DFT results

hexagonal Ca9Te2SeC9 (P-62m)
functional: r²SCAN
cell volume per atom: 20.1 Å³ per atom

trigonal ZnSnPbSe3 (P3m1)
functional: r²SCAN
cell volume per atom: 32.4 Å³ per atom

hexagonal Ru3V (P6_3/mmc)
functional: PET-OMat-S (machine-learned potential)
cell volume per atom: 13.7 Å³ per atom

monoclinic Y2O4 (C2/m)
functional: r²SCAN
cell volume per atom: 12.9 Å³ per atom
experiment: Y2O4 (P21/c): volume = 17.16 Å³/atom (diffraction)